Compound; Symmetry; Case; Functional; Remark; Result; experiment
stannite-type CdCu2SiTe4; -; -1.5% biaxial strain parallel to (100); SOGGA11-X; -; theoretical direct band gap 2.917 eV; -
moncheite (PtTe2); -; -; DFT-r2SCAN; -; "a 4.046 angstrom; D_calc 9.559 g/cc; avg. NN distance r_NN 2.706 angstrom; d_min(Pt–first shell) 2.706 angstrom; distance from Pt to its farthest first-shell neighbor 2.706 angstrom"; a = 4.025, c = 5.224 Å (trigonal 1T (CdI2 type), single crystal, X-ray diffraction), density = 10.16 g/cm³ (moncheite)
CoFeP6; C2/m, monoclinic; -; DFT-r2SCAN; -; theoretical band gap 0.00 eV; -
CaCu2SnS4; I-42m; -; DFT-r2SCAN; -; "n_o 2.639; refractive index n_c (E ∥ c) 2.707"; -
C14H10N2O4PtS4; P-1, triclinic; -; DFT-HSE06; -; theoretical band gap 1.70 eV; -
SnAu2Y2; P4/mbm, tetragonal; -; DFT-r2SCAN; -; "modulus of elasticity in shear 38.5 GPa; modulus of elasticity in tension 101 GPa; Poisson ratio 0.31; D_calc 9.78 g/cc; bulk modulus 90.5 GPa; universal anisotropy index A^U 0.24"; -
chalcopyrite GaAs0.5P0.5; -; hydrogen in an interstitial position (H(i)); DD-RSH-CAM; -; "(+1/−1) CTL above the VBM 1.16 eV; (+1/−1) CTL below the CBM 0.97 eV"; -
ReZnSr2O6; P2_1/c, monoclinic; -; DFT-r2SCAN; -; "magnetic Curie temperature 56 K; magnetic transition temperature from mean-field theory (MFT) 73 K; θ_CW 73 K; magnon bandwidth W 73 meV; spin-wave stiffness constant D 183 meV Å²; exchange stiffness A 0.59 pJ/m"; -
SmIrIn2; Cmcm; -; DFT-r2SCAN; -; "absorption cross section per particle volume (C_abs/V) for a small sphere immersed in water, 400 to 700 nm 14 μm²/μm³; absorption cross section per particle volume (C_abs/V) for a small sphere immersed in water, 700 to 1350 nm 6.3 μm²/μm³"; -
GeSb2Te4; R3m, rhombohedral; uniaxial strain ε = +1% along [11-20]; r²SCAN+rVV10; -; lowest zone-center optical phonon frequency (negative if imaginary) 34.92 cm-1; -
BiO2; Pmc2_1, orthorhombic; -; DFT-r2SCAN; -; "effective mass of holes in the c direction 2.0 m_0; hole effective mass along the a axis 3.0 m_0"; -
Ta2B(211)/P(010) junction; -; -; r²SCAN+rVV10; -; "shortest film–substrate distance 1.92 angstrom; interface dipole Δ -0.08 eV"; -
In5ZnSc6; Cmmm, orthorhombic; -; DFT-r2SCAN; -; atomic volume 21.7 A^3/atom; -
InMgBa; Pnma, orthorhombic; -; DFT-r2SCAN; -; "N_5d(E_F) of Ba in states/(eV·Ba atom) 0.98; N_5s(E_F) of In in states/(eV·In atom) 0.031; N_5p(E_F) of In in states/(eV·In atom) 1.68"; -
Ga2Pd4CrSc; P4/mmm, tetragonal; -; DFT-r2SCAN; -; total magnetic moment per atom 0.00 μB/atom; -
ordered TaW0.5Mo1.5; Cmmm, orthorhombic; -; DFT-r2SCAN; -; "reflectivity (450 nm) 53 %; reflectivity (550 nm) 51 %; reflectivity (633 nm) 56 %; reflectivity (650 nm) 58 %"; -
SnIrLa4; C2/c, monoclinic; -; DFT-r2SCAN; -; "Drude plasma energy ħΩ_p 2.02 eV; v_F,rms 2.44 ×10⁵ m/s; ρλ 32.2 ×10⁻¹⁶ Ω m²; lowest free-carrier plasma energy 1.34 eV; ω_p,max 2.66 eV; resistivity scaling figure of merit ρλ for the best axis 20.8 ×10⁻¹⁶ Ω m²"; -
C8H8CaO8; P-1, triclinic; hole carriers; r²SCAN + SOC; The holes are so heavy that they may hop rather than move in bands, which the calculation assumes; "Seebeck coefficient α for a doping density of 1e+18/cm³ at 900 K 758 μV K⁻¹; Seebeck coefficient α for a doping density of 1e+19/cm³ at 900 K 560 μV K⁻¹; Seebeck coefficient α for a doping density of 1e+20/cm³ at 900 K 360 μV K⁻¹; Seebeck coefficient α for a doping density of 1e+21/cm³ at 900 K 155 μV K⁻¹"; -
Pt2VTa5; P-4m2, tetragonal; -; DFT-r2SCAN; -; m(V) 1.16 Bohr magnetons; -
ordered Ba0.5Sr0.5AuSF; P4mm, tetragonal; -; RS-DDH; -; theoretical direct band gap 1.355 eV; -
Sr8Sb5Te; I-4; -; r²SCAN+rVV10; -; "N_4d(E_F) of Sr in states/(eV·Sr atom) 0.21; N_5s(E_F) of Sb in states/(eV·Sb atom) 0.004; N_5p(E_F) of Sb in states/(eV·Sb atom) 1.06; N_5s(E_F) of Te in states/(eV·Te atom) 0.004; N_5p(E_F) of Te in states/(eV·Te atom) 0.12"; -
Zn6AuTi; P4/mmm, tetragonal; -; DFT-r2SCAN; -; N(E_F) with SOC 0.32 per eV per atom; -
Ga3Ni2Ca2; C2/m, monoclinic; -; DFT-r2SCAN; -; ρλ along the worst axis 25.4 ×10⁻¹⁶ Ω m²; -
YAgS2; Pnma; -; DFT-r2SCAN; -; K_0 61 GPa; -
Al2Mo(311); Fddd, orthorhombic; -; DFT-r2SCAN; -; electron work function 4.41 eV; -
B2 AlRu; Pm-3m, cubic; -0.5% biaxial strain parallel to (110); PBEsol+DMFT; -; "maximum PM-phase persistent d-shell moment 0.128 Bohr magnetons; maximum short-time (τ = 0) d-shell moment 1.405 Bohr magnetons; m*/m_band 1.194"; -
beta1-Cu3Al; Fm-3m; neutral Cu vacancy, site 8c at 0.25 0.25 0.25, Cu-rich; DFT-r2SCAN; -; "unrelaxed E_form 0.94 eV; change in total magnetic moment 0.0 Bohr magnetons"; -
InAuHf; F-43m, cubic; -; DFT-r2SCAN; -; "powder SHG coefficient 180 pm/V; maximum SHG coefficient d for parallel pump and harmonic polarizations 246 pm/V; optical refractive index 4.34; Miller's ratio 0.032 pm/V"; -
MgTe; R3m, rhombohedral; negative charge carriers (e⁻); HSE06 + SOC; -; "largest ratio of power factor to scattering time at 600 K 39 ×10¹⁰ W/(m K² s); largest ratio of power factor to scattering time at 900 K 73 ×10¹⁰ W/(m K² s)"; -
ZnPtNiMn; I-4m2, tetragonal; -; DFT-r2SCAN; -; mean imaginary dielectric constant ε₂ due to interband transitions at wavelengths of 800 to 2500 nm 45; -
stannite-type SnZnAg2S4; -; hole carriers; HSE06 + SOC; -; "largest ratio of power factor to scattering time at 300 K 10 ×10¹⁰ W/(m K² s); largest ratio of power factor to scattering time at 600 K 31 ×10¹⁰ W/(m K² s); largest ratio of power factor to scattering time at 900 K 51 ×10¹⁰ W/(m K² s)"; -
HfRb2F6; P-3m1, trigonal; -; DFT-r2SCAN; -; total (electronic + ionic) dielectric constant 7.5; -